Computed values

We ran PBEsol on HSE06 bands + spin-orbit coupling on YAlN2 in P3m1 and found that its electron mobility averaged over all directions at 300 K is 360.9 cm²/Vs, its basal-plane component of the electron mobility tensor at 300 K is 404.6 cm²/Vs, its μ$_e$ along c at 300 K is 273.6 cm²/Vs, its electron mobility at 300 K averaged over directions in the strained plane is 404.6 cm²/Vs and its 300 K electron mobility, perpendicular to the plane of strain is 273.6 cm²/Vs. When GdPd2Au2 in Cmmm is calculated with r²SCAN, the density is 14.07 g/cm^3, the atomisation energy per atom is 4.47 eV atom⁻¹ and the DOS at the Fermi level is 0.15 per eV per atom. We ran r²SCAN on SrWO4 in I41/amd and found that its bulk modulus B$_0$ is 68 GPa. As measured, SrWO4 (scheelite, I41/a) has a bulk modulus of 63 GPa (powder, ADXRD in diamond-anvil cell). We ran PET-MAD corrected by r2SCAN on Ti2Cu in I4/mmm and found that its latent heat of fusion per unit volume of the cold crystal is 1.94 kJ/cm³.